DFT results

Task: estimate the DFT-PBEsol result for Na3As-type Na3P.
Answer: electron band mass 0.08 m0

Q: What does r2SCAN+U give for FeP2O6 (I-42m)?
A: The maximum local magnetic moment is 3.38 Bohr magnetons, the spontaneous magnetization is 0.00 T and the FM stabilisation energy against the most favourable competing order is -1 meV per magnetic atom.

Q: What does DFT-r2SCAN give for TiMnBe4 (F-43m)?
A: The density ρ is 3.90 g/cm³, the cohesive energy per atom is 4.15 eV/atom and the Fermi-level density of states is 0.253 per eV per atom.

Task: estimate the DFT-r2SCAN result for rock-salt NaBr (Fm-3m) (+3% biaxial strain in the (111) plane).
Answer: unit-cell parameter a 6.003 Å, density ρ 3.165 g/cm³, mean distance to the closest neighbouring atom 3.002 Å, d_min(Na–first shell) 3.002 Å, largest Na–ligand distance in the first coordination shell 3.002 Å and ε_⊥ (normal to the (111) plane) -2.482 %
Experimentally, unstrained NaBr (NaCl structure, Fm-3m) has a = 5.94 Å (x-ray diffraction). Experimentally, unstrained NaBr (cubic, Fm-3m) has a density of 3.21 g/cm³ (293 K).

Task: estimate the GFN1-xTB (tight binding) result for beta-Sn (I41/amd).
Answer: atomic volume 22.2 Å³ per atom
Experimentally, it has a volume of 27.05 Å³/atom (diffraction).

Q: What does DFT-r2SCAN give for Mg2P2Se6 (R-3)?
A: The high-frequency dielectric constant is 6.05.

Q: What does PBE+D3(BJ) give for a 2D slab of BiSbSeTe2 (R3m) (2-layer stack)?
A: The cleavage energy is 0.45 J/m^2.

Task: estimate the r2SCAN+U result for FrFeF6 (R-3) (remark: the magnetic order is undecided).
Answer: maximum local magnetic moment 2.52 Bohr magnetons, spontaneous magnetization 0.00 T and FM stabilisation energy against the most favourable competing order 0.0 meV per magnetic atom

Task: estimate the DFT-PBEsol result for KZnLaH6 (P3m1) (+1.5% shear strain between [0001] and [1-100]).
Answer: static dielectric constant κ 25.1

Q: What does DFT-PBEsol give for galena (PbS) (Fm-3m) (started as Pmmn) (remark: doubtful)?
A: The heat-capacity-weighted average of the mode Grüneisen parameters at 300 K is 2.235.
Experimentally, it has a Grüneisen parameter of 2 (NaCl type).

Q: What does r2SCAN+rVV10 give for CaAl2Si2-type BaCd2As2 (P-3m1)?
A: The bulk elastic modulus is 53 GPa.

Q: What does PBEsol+DMFT at 600 K with a fixed double counting, paramagnetic give for Co2VGa (Fm-3m) (double counting: fixed, kelvin: 600)?
A: The DMFT spectral gap in the paramagnetic state is 0.0 eV, the DFT+DMFT mass enhancement factor is 2.0, the Sommerfeld coefficient γ per formula unit from DMFT is 38.2 mJ/(mol K²), the largest screened local moment along one axis from paramagnetic DMFT is 0.6 Bohr magnetons and the highest DMFT-calculated instantaneous local moment along the quantization axis is 1.83 Bohr magnetons.

Q: What does DFT-PBEsol give for rock-salt ZrN (at a pressure of 10 GPa)?
A: The unit-cell parameter a is 4.500 Å, the density ρ is 7.669 g/cm³, the mean distance to the closest neighbouring atom is 2.250 Å, the d_min(Zr–first shell) is 2.250 Å, the largest Zr–ligand distance in the first coordination shell is 2.250 Å and the volume change is -3.391 %.
Experiment gives ZrN (fcc, Fm-3m) at ambient pressure a = 4.6 Å and a density of 7.09 g/cm³.

Task: estimate the r2SCAN+rVV10 result for Cs3Mo2I9 (R3m).
Answer: density ρ 5.06 g/cm³, ΔE vs. competing phases 11 meV/atom and cohesive energy per atom 2.97 eV/atom

Task: estimate the DFT-PBEsol result for ordered CuIn0.5Ga0.5Te2 (I-4).
Answer: transverse acoustic velocity v_T in polycrystalline form 1.965 km s⁻¹ and θ_D from elastic constants 214.9 K

Task: estimate the DFT-PBEsol result for YB6 (Pm-3m).
Answer: atomic volume 9.7 Å³ per atom

Q: What does WC give for ZnGeN2 (R-3m)?
A: The electron band mass is 0.43 m0.

Task: estimate the r2SCAN+rVV10 result for KOCN (Ima2).
Answer: density ρ 2.18 g/cm³ and cohesive energy per atom 5.19 eV/atom

Task: estimate the MACE-MPA-0 (machine-learned potential) result for ScAl2N3 (P3m1) (+1% uniaxial strain along [0001]).
Answer: atomic volume 12.1 Å³ per atom

Q: What does DFT-r2SCAN give for Th3IrAl3Si2 (P-62m)?
A: The atomic volume is 21.1 Å³ per atom.

Q: What does DFT-r2SCAN give for RbZr2HTe2 (P4/mmm)?
A: The density ρ is 5.41 g/cm³, the ΔE vs. competing phases is 28 meV/atom, the cohesive energy per atom is 4.13 eV/atom and the Fermi-level density of states is 0.37 per eV per atom.

Q: What does DFT-r2SCAN give for CsMnAu4 (P-6m2)?
A: The magnetization M is 0.73 μB/atom.

Task: estimate the DFT (LDA) result for Cd2HgS3 (I-4m2) (-2% (001) biaxial strain).
Answer: strain energy 3.287 meV/atom and average in-plane stress (σ_xx + σ_yy)/2 (tensile > 0) -1.036 GPa

Task: estimate the DFT-r2SCAN result for ReOF2 (Cc).
Answer: ΔH_f -1.94 eV/atom

Q: What does DFT-PBE give for α-LiAlO2 (R-3m)?
A: The atomic volume is 8.3 Å³ per atom.
Experimentally, LiAlO2 (P41212) has a volume of 10.52 Å³/atom (diffraction).

Task: estimate the DFT-r2SCAN result for CsKZrF6 (F-43m).
Answer: magnetization M 0.00 μB/atom

Q: What does r2SCAN+U fit to orders, Monte Carlo give for TlFeCrF6 (I-4m2) (transition: Curie)?
A: The Curie temperature from energy mapping is 67 K.

Task: estimate the DFT-r2SCAN result for Li2Sn2O5 (C2/m).
Answer: atomic volume 11.4 Å³ per atom

Task: estimate the PET-OMat-S (machine-learned potential) result for Al3P2Sb (P3m1).
Answer: frequency of the lowest Γ-point optical mode (negative values denote imaginary frequencies) 57.94 cm-1

Task: estimate the GLLB-SC result for B4 ZnO (-2.25% (0001) biaxial strain).
Answer: electron band mass 0.23 m0
In experiments on unstrained ZnO (P63mc), the electron mass is 0.27 m_e (mean value).

Task: estimate the HISS result for Hg3Sb2OF6 (C2).
Answer: theoretical electronic band gap at the HISS level 3.39 eV and theoretical excess of the smallest direct bandgap over the fundamental bandgap at the HISS level 0.05 eV

Q: What does DFT-PBE give for BN (F-43m) (+1.5% strain applied along the [110] axis)?
A: The atomic volume is 6.0 Å³ per atom.
As measured, unstrained BN (F-43m) has a volume of 5.91 Å³/atom (diffraction).